First-principles data

r2SCAN predicts that DyBO3 (space group P212121) has a formation energy of -3.4 eV/atom. PBEsol gives Pt a lattice constant a of 3.918 Å, a density of 21.55 g/cm³ and a mean distance to the nearest neighbour of 2.770 Å. In the lab, Pt (Fm-3m) shows a = 3.924 Å (fcc) and a density of 21.4 g/cm³ (fcc, 293 K). r2SCAN predicts that rock-salt TiC (space group Fm-3m) (+1.6% biaxial strain in the (110) plane) (remark: without LO-TO splitting) has a highest zone-center phonon of 507 cm-1. PBEsol gives InB2N3 (space group P3m1) (remark: without LO-TO splitting) a highest zone-center phonon of 1210 cm-1.